Computed values

* Li2NiH5 (Cmcm): DFT (r2SCAN) cell volume per atom 8 Å3/atom
* delafossite PdCoO₂ (No. 166), biaxially strained by +1.6% in the (10-10) plane: HSEsol+SOC cell volume per atom 10 Å3/atom
* hexagonal Ba₃Nb₆Si₄O₂₆ (No. 189): DFT (r2SCAN) cell volume per atom 14 Å3/atom; vs experimental value: volume 14.19 Å³/atom (diffraction)
* rhombohedral CdZn₃S₄ (No. 160): r2SCAN+rVV10 cell volume per atom 21 Å3/atom
* hexagonal Ba₂CoRuO₆ (No. 194): DFT (r2SCAN) cell volume per atom 13 Å3/atom
* trigonal CdInPuBr₆ (No. 163): r2SCAN+U cell volume per atom 37 Å3/atom
* CdSnO3 (Pnma): hybrid DFT (HSE06) cell volume per atom 12 Å3/atom
* orthorhombic LiFePO₄ (No. 62): r2SCAN+U cell volume per atom 10 Å3/atom; vs experimental value: volume 10.41 Å³/atom (diffraction)
* orthorhombic W₄ReMo₃Sn₄ (No. 38): PET-MAD-S 1.6 (machine-learned potential) cell volume per atom 19 Å3/atom
* tetragonal PbZn₃Te₄ (No. 121): vdW-DF3-opt1 cell volume per atom 32 Å3/atom
* tetragonal BeMgO₂ (No. 122): DFT (r2SCAN) cell volume per atom 9 Å3/atom
* orthorhombic PbZrO₃ (No. 32): DFT (r2SCAN) cell volume per atom 15 Å3/atom; vs experimental value: PbZrO3 (Pbam): volume 14.25 Å³/atom (300 K, diffraction)
* hexagonal Ca₅Pb₃ (No. 186): DFT (r2SCAN) cell volume per atom 33 Å3/atom
* ZnTe (R3m): DFT (r2SCAN) cell volume per atom 29 Å3/atom; vs experimental value: ZnTe (F-43m): volume 28.22 Å³/atom (diffraction)
* SnGe (P63mc): TM (remark: doubtful: the cell isn't fully relaxed) cell volume per atom 28 Å3/atom
* orthorhombic Cu₂RuS₃ (No. 59): r2SCAN+rVV10 cell volume per atom 18 Å3/atom
* monoclinic C₁₄H₁₂BrNO (No. 4): r2SCAN+rVV10 cell volume per atom 10 Å3/atom
* Ti4AlSnC2 (P-6m2): DFT (r2SCAN) cell volume per atom 14 Å3/atom
* trigonal Na₂TiCl₆ (No. 164): r2SCAN+rVV10 cell volume per atom 24 Å3/atom
* Sc3CoAg2 (Cmmm), -1.2% biaxial strain in the (001) plane: DFT (LDA) cell volume per atom 17 Å3/atom
* Pd3Pt2In2 (C2/m): DFT (r2SCAN) cell volume per atom 16 Å3/atom
* orthorhombic CsPtTl₄ (No. 51): DFT (r2SCAN) cell volume per atom 32 Å3/atom
* hexagonal Sc₂SeS (No. 194): DFT-PBEsol cell volume per atom 18 Å3/atom
* Bi3TeSe6 (P21/m): r2SCAN+rVV10 cell volume per atom 30 Å3/atom
* Ba2Mg2Se3S (Pmm2): hybrid DFT (HSE06) cell volume per atom 28 Å3/atom
* tetragonal Sr₄SbTe₂Cl (No. 139), biaxially strained by +2.4% in the (100) plane: DFT-PBEsol cell volume per atom 36 Å3/atom
* monoclinic CdIn₂SnAs₃P (No. 9): DFT (r2SCAN) cell volume per atom 28 Å3/atom
* AlB2-type TaB₂: HSE06+D3 cell volume per atom 9 Å3/atom; vs experimental value: volume 8.93 Å³/atom (diffraction)
* orthorhombic SmRhGe (No. 62): DFT (r2SCAN) cell volume per atom 19 Å3/atom
* L12 LaSn₃ (No. 221): r2SCAN+rVV10 cell volume per atom 27 Å3/atom; vs experimental value: volume 27.17 Å³/atom (diffraction)
* monoclinic BaTi₆O₁₂ (No. 12): r2SCAN+U cell volume per atom 12 Å3/atom
* rock-salt YO: DFT-PBEsol cell volume per atom 13 Å3/atom